Computed values

Q: What does Boltzmann equation in PET-MAD, on a structure that the potential relaxed and DFT didn't give for NPaSe [P4/nmm] (temperature: 300)?
A: The Tr(κL)/3 at 300 K (BTE, ML interatomic potential) is 9.86 W/m·K, the lattice thermal conductivity along the most conductive direction at 300 K from the Boltzmann transport equation with a machine-learned potential is 13.96 W/m·K, the smallest principal value of the MLIP-based BTE lattice thermal conductivity tensor at 300 K is 1.65 W/m·K, the ratio of largest to smallest principal lattice thermal conductivity at 300 K from the phonon Boltzmann equation with a machine-learnt potential is 8.46, the Tr(κL)/3 of the isotope-pure crystal at 300 K from the phonon Boltzmann equation with an ML interatomic potential is 10.05 W/m·K and the mean frequency-normalised phonon linewidth at 300 K from MLIP-based Boltzmann transport is 1.0 %.

Task: estimate the r2SCAN meta-GGA result for Ga2InTh2 [P4/mbm].
Answer: magnetic moment per atom 0.00 μB/atom

Q: What does r2SCAN+rVV10 give for ReSTe [F-43m]?
A: The magnetic moment per atom is 0.00 μB/atom.

Q: What does r2SCAN+rVV10 give for orthorhombic perovskite calcium zirconium sulfide?
A: The magnetic moment per atom is 0.00 μB/atom.

Q: What does r2SCAN meta-GGA give for BeCa2PdPt2 [Cmcm]?
A: The mass per unit volume is 9.31 g/cm³, the energy of cohesion is 4.72 eV/atom and the total DOS at the Fermi energy is 0.348 per eV per atom.

Task: estimate the PW91 result for PtZn [P-6m2] (on the lattice of LiPt).
Answer: ρ0λ within the basal plane 7.129 10⁻¹⁶ Ω m² and out-of-plane (c-axis) ρλ product 6.562 10⁻¹⁶ Ω m²

Q: What does PBE0 give for F6MgTh [Fm-3m]?
A: The volume per atom is 18.8 A^3/atom.

Task: estimate the an optimally tuned hybrid (PBE-based, with a spin-orbit correction) result for LiPSr [P63/mmc].
Answer: calculated optimally tuned hybrid-functional separation between the lowest direct gap and the fundamental gap 0.10 eV

Task: estimate the PET-OMAD-S+D3(BJ) (machine-learned potential) result for a sheet of WSTe [P-3m1] (5 layers).
Answer: energy of cleavage 0.96 J m⁻²

Task: estimate the r2SCAN+rVV10 result for KPt2Sn2 [P4/nmm].
Answer: mass per unit volume 9.54 g/cm³, signed distance to the hull of all other phases (positive above) 24 meV/atom, energy of cohesion 4.53 eV/atom and total DOS at the Fermi energy 0.40 per eV per atom

Task: estimate the PBEsol+DMFT at 600 K with a fixed double counting result for Al4Mn3Si2 [I4/mmm] (double counting: fixed, kelvin: 600).
Answer: magnetic-ion share of the DMFT DOS at the gap edge where that share is smaller (0 if gapless or if a wide band sets the gap) 0.0 % and mean long-time local moment on manganese in dynamical mean-field theory 0.5 μB

Task: estimate the HSE06@PBE result for BaBe2N2 [I4/mcm] (on the lattice of SrBe2N2).
Answer: calculated smallest direct gap 2.721 eV

Task: estimate the B3LYP result for AgScSe2 [P-3m1] (-0.75% biaxial strain in the (0001) plane).
Answer: calculated smallest direct gap 2.186 eV

Q: What does HSE06+D3 give for HgBr2 [P42/nmc]?
A: The volume per atom is 32.0 A^3/atom.
In experiments on HgBr2 (Cmc21), the volume is 32.73 Å³/atom (diffraction).

Q: What does r2SCAN meta-GGA give for GaAl2SbAs2 [I-4m2]?
A: The hole eff. mass (directional harmonic avg.) is 0.193 m_e.

Q: What does r2SCAN meta-GGA give for NaCu2SiO4 [I-42m]?
A: The shear elastic modulus is 48 GPa and the elastic modulus is 125 GPa.